Simulation summary

Crystal	Space group	System	Method	Remark	Result
CaRu2As2	I4/mmm, no. 139	electrons	r2SCAN + SOC	The undoped crystal's own electrons and holes change the coefficient by 10 μV/K or more up to 10²¹ per cm³ at 300 K, up to 10²¹ at 600 K and up to 10²¹ at 900 K, and the second set's often at heavier doping and lower temperature too. Those values hang on the overlap, and on giving electrons and holes the same relaxation time. r2SCAN can close a real gap. HSE06 gives these bands no gap	thermopower at 300 K for a doping level of 1e+18 cm⁻³ -2 μV K⁻¹; thermopower at 300 K for a doping level of 1e+19 cm⁻³ -2 μV K⁻¹; thermopower at 300 K for a doping level of 1e+20 cm⁻³ -1 μV K⁻¹; thermopower at 300 K for a doping level of 1e+21 cm⁻³ -1 μV K⁻¹
Pd2Bi	I4/mmm, no. 139	-	r2SCAN meta-GGA	-	Re εr at 633 nm wavelength -3.3; imaginary part of the dielectric function at 633 nm 16
SrRhAl2	Cmcm, no. 63	-	r2SCAN meta-GGA	-	Re εr at 633 nm wavelength -5.1; imaginary part of the dielectric function at 633 nm 7.0
Sr2MgWO6	C2/m, no. 12	-	a hybrid's calculation of manganese's light (HSE06 ΔSCF on r2SCAN+U's structure, scaled to measurement)	relaxed in a mixed state, so perhaps too high	emission energy Eem of Mn²⁺ 1.352 eV
TaAuAl	I4mm, no. 107	-	r2SCAN meta-GGA	-	interband ε2 averaged over 800–2500 nm 29
HfZrRhCu	Amm2, no. 38	-	r2SCAN meta-GGA	-	magnitude of the Cu quadrupole coupling constant 23.9 MHz; highest ν_NQR(Cu) 12.0 MHz
RbLaW2O8	C2/m, no. 12	vanadium incorporated on the tungsten sublattice, Wyckoff position 4i (0.3, 0, 0.07)	r2SCAN with HSE06 band edges	-	zero-phonon line for electron capture in charge state 0 4.05 eV; reorganization energy for electron capture by the q = 0 defect 0.91 eV; mean phonon energy ħω for electron capture at q = 0 61 meV; Huang–Rhys factor S (lower bound, electron capture, q = 0) 14.9; classical barrier for nonradiative electron capture in the 0 charge state 2.72 eV; photoluminescence peak energy for radiative recombination of a conduction-band electron with the defect in charge state 0 3.15 eV
Zr4RuN2	Cmcm	-	r2SCAN meta-GGA	-	Zr 4d PDOS per atom integrated over occupied states 2.7; zirconium 4d band centre (filled states only, Fermi level at zero) -2.60 eV; Ru 4d PDOS per atom integrated over occupied states 7.3; ruthenium 4d band centre (filled states only, Fermi level at zero) -2.52 eV; N 2p PDOS per atom integrated over occupied states 4.1; nitrogen 2p band centre (filled states only, Fermi level at zero) -4.74 eV
PbTi(BO3)2	R-3, no. 148	-	r2SCAN meta-GGA	-	E_hull 12 meV per atom; cohesive energy per atom 6.27 eV/atom; D_calc 5.42 g/cc; formation energy E_f calculated with spin–orbit coupling (SOC) -2.544 eV/atom
SrCrP2O7	P21/c, no. 14	at T = 600 K	r2SCAN+U	-	median mean free path of heat carriers 10 nm; v_median of heat-carrying phonons 2.9 km/s; median lifetime of the phonons responsible for heat conduction 2.8 ps
Al6Si5	R-3c, no. 167	-2.4% (0001) biaxial strain	MACE-MPA-0 (machine-learned potential)	-	atomic volume 18.9 Å3/atom
Ti3Cu	P4/mmm, no. 123	-	r2SCAN meta-GGA	-	Ti 3d PDOS per atom integrated over occupied states 3.0; titanium 3d band centre (filled states only, Fermi level at zero) -1.26 eV; Cu 3d PDOS per atom integrated over occupied states 9.7; copper 3d band centre (filled states only, Fermi level at zero) -3.54 eV